Simulation summary

r²SCAN+rVV10 predicts that Tl₅YTe₄ (C2/m, #12) has a cell volume per atom of 34.4 A^3/atom.
r²SCAN gives Li₂Na₂SeTe (P4mm, #99) a cell volume per atom of 24.2 A^3/atom.
r²SCAN gives MnCo₄Ga₃ (R3̄m, #166) a cell volume per atom of 11.7 A^3/atom.
r²SCAN+SOC predicts that SrCuPtSn2 (I-4m2) has a cell volume per atom of 23.2 A^3/atom.
r²SCAN+U gives double perovskite Y₂NiRuO₆ a cell volume per atom of 11.3 A^3/atom.
r²SCAN gives TlYCu₂F₈ (I422, #97) a cell volume per atom of 14.3 A^3/atom.
PBEsol predicts that TiTa₂Si₂ (P4/mbm, #127) has a cell volume per atom of 15.2 A^3/atom.
As measured, ReO3 (Pm-3m) has a volume of 13.02 Å³/atom (diffraction). r²SCAN predicts that cubic ReO3 (Pm-3m) has a cell volume per atom of 13.3 A^3/atom.
r²SCAN+rVV10 predicts that Cs₃AsSe₃ (P2₁3, #198) has a cell volume per atom of 41.0 A^3/atom.
PBEsol predicts that IrRu (Pm3̄m, #221) has a cell volume per atom of 14.2 A^3/atom.
r²SCAN gives SrSi₂₃ (Pm3̄n, #223) a cell volume per atom of 22.2 A^3/atom.
SevenNet-0 (machine-learned potential) gives WMoRu5Cu (Amm2) a cell volume per atom of 14.3 A^3/atom.
r²SCAN gives NiPdZnGa (F4̄3m, #216) a cell volume per atom of 13.0 A^3/atom.
r²SCAN gives ScPd₂Ga₂ (Pmmn, #59) a cell volume per atom of 16.7 A^3/atom.
PET-OMAD-S (machine-learned potential) gives YSiGe (P6/mmm) (3 + 3 superlattice) a cell volume per atom of 19.8 A^3/atom.
PBEsol predicts that CaRhF₆ (R3̄m, #166) has a cell volume per atom of 12.1 A^3/atom.
BLYP predicts that Mg₅S₂Te₃ (I4̄m2, #119) has a cell volume per atom of 30.4 A^3/atom.
When CrSi (P213) is measured, the volume is 12.33 Å³/atom (diffraction). PET-OMAD-S (machine-learned potential) predicts that B20 chromium monosilicide has a cell volume per atom of 11.7 A^3/atom.
r²SCAN predicts that Ba₃Cu₄As₄ (C2/m, #12) has a cell volume per atom of 24.1 A^3/atom.
r²SCAN predicts that CaSi7N10 (Pc) has a cell volume per atom of 11.8 A^3/atom.
HSE06 predicts that K₂LiP (R3m, #160) (remark: doubtful: it relaxed to a cell whose proportions differ from the given one's by over 8%) has a cell volume per atom of 30.1 A^3/atom.
r²SCAN+U gives YFeSc₂O₆ (P6₃/mmc, #194) a cell volume per atom of 15.3 A^3/atom.
r²SCAN gives VFe₁₄Ge (Cmmm, #65) a cell volume per atom of 11.9 A^3/atom.
r²SCAN+rVV10 gives CaPuI6 (R-3) a cell volume per atom of 41.6 A^3/atom.
r²SCAN gives MnCoGe (P6₃mc, #186) a cell volume per atom of 12.9 A^3/atom.
As measured, SrSi2 (P4332) has a volume of 23.26 Å³/atom (diffraction). LDA predicts that alpha-strontium disilicide has a cell volume per atom of 22.1 A^3/atom.
r²SCAN+rVV10 predicts that Ce₂At₃Br₃ (P6̄, #174) has a cell volume per atom of 35.6 A^3/atom.
r²SCAN gives Zn₂TiMoN₄ (P6₃mc, #186) a cell volume per atom of 10.5 A^3/atom.
HSE06 gives YNi₃Au₂ (P6/mmm, #191) a cell volume per atom of 16.0 A^3/atom.
PBEsol gives Al4GaN3O3 (Pmm2) a cell volume per atom of 11.6 A^3/atom.
r²SCAN+SOC gives BaMgBiBr (R-3m) a cell volume per atom of 36.0 A^3/atom.
AM05 gives Rb₂LiZrOF₅ (I4mm, #107) a cell volume per atom of 15.8 A^3/atom.